Li2CaCr2O8 [P-3] by DFT (r2SCAN) → oxidation potential vs. Li metal 4.08 V, onset voltage of reduction relative to lithium 2.65 V, Qox (first step, Li extraction) 94 mAh/g, gravimetric lithium storage capacity in the initial reduction step 94 mAh/g
LaIr2P2 [P4/nmm] by DFT (r2SCAN) → theoretical density 11.44 g/cm^3, DOS at the Fermi level 0.36 per eV per atom
CdSe [P63/mmc] by rSCAN → ΔEf -0.6 eV atom⁻¹ [lab value: CdSe (α, P63mc): formation enthalpy -143.1 kJ/mol, or -0.74157 eV/atom (298 K)]
K2Cu3GaTe4 [C222] by DFT (r2SCAN) → ΔEf -0.5 eV atom⁻¹
CsCl-type TmAu [Pm-3m] by DFT (r2SCAN) → volume per atom 22 A^3/atom [lab value: volume 21.80 Å³/atom (diffraction)]
NaSbSe2 [P-1], start: r²SCAN by G₀W₀@r2SCAN → minimum direct band gap Eg (G0W0 on r2SCAN) 1.75 eV, difference between the direct and fundamental band gaps (G0W0 from r2SCAN) 0.18 eV [lab value: NaSbSe2 (Fm-3m): band gap 1.3 eV (298 K, approximate)]
rock-salt TiN [Fm-3m], +2.4% uniaxial strain along [111] by PET-OMAD-S (machine-learned potential) → minimum optical phonon frequency ω_min at the Γ point (imaginary modes negative) 511.9 cm⁻¹
Si: silicon with 2 Si added, structure 943310 by DFT (r2SCAN) → energy relative to the starting structure -2.17 eV
KCd2Zn2Sb3 [P63/mmc] by r2SCAN+rVV10 → theoretical density 5.45 g/cm^3, cohesive energy 2.12 eV atom⁻¹
InAlN2 [R3m], under biaxial strain of -1.6% in the (0001) plane by DFT (PBEsol) → calculated bandgap energy 0.8 eV [lab value: Al0.5In0.5N (alloy, wurtzite, P63mc): optical gap 2.56 eV (film, sputtered on sapphire, degenerate n-type 10^20-10^21 cm-3, Burstein-Moss shifted)]
rhombohedral LaGaO3 by DFT (PBE) → average electron effective mass 0.49 mₑ
Ag2Hg(CN)2Br2 [P4mm] by r2SCAN+rVV10 → ΔEf 0.2 eV atom⁻¹